1. FeTa6V (Pmmm): DFT (r2SCAN) volume 16.6 Å³/atom
2. rock-salt CrN (Fm-3m): vdW-DF3-opt2 spin moment of chromium 1.96 μB [lab value: ordered moment 2.4 μB (for Cr, in the orthorhombic phase below the Néel point, by neutron diffraction)]
3. Cs2PaSe6U (Fm-3m): r2SCAN+rVV10 average partial charge on cesium by Bader partitioning 0.81 e, average partial charge on protactinium by Bader partitioning 2.16 e, average partial charge on uranium by Bader partitioning 2.01 e, average partial charge on selenium by Bader partitioning -0.96 e
4. F6Ni2Ra (P-31m): r2SCAN+U shifted to the HSE06 gap energy at which direct absorption first reaches 1 per micrometre 6.45 eV, theoretical blueshift of the absorption onset from the bandgap 0.22 eV, energy at which direct absorption first reaches 10 per micrometre 8.31 eV, coefficient of direct absorption for 589 nm light 0.00 per μm, photovoltaic efficiency limit of a 0.5 μm film from direct optical transitions 0.0 %
5. Co3IrSe8 (C2/m): r2SCAN+rVV10 unscreened free-carrier plasma energy ħω_p 3.51 eV, minimum principal-axis bare plasma energy ħω_p,min 2.71 eV, position of the lowest plasmon resonance 21.78 eV, solar absorptance αs (opaque) 46 %, daylight transmission at 10 nm thickness 30 %, spectral width of the hyperbolic regime 0.00 eV
6. AmB3F12 (P63/m): DFT (r2SCAN) theoretical band gap 0.80 eV
7. antiperovskite Fe3RhN (Pm-3m), (110) surface, ending in FeRhN over 2 Fe and, on the other side, ending in 2 Fe over FeRhN: DFT (r2SCAN) mean surface energy γ 2.11 J/m2, mean direction-averaged surface stress (tensile positive) -0.3 N/m
8. Y2Ru3Ir (P63/mmc): DFT (r2SCAN) ε1 at 633 nm -5.4, dielectric loss factor ε″ at 633 nm wavelength 35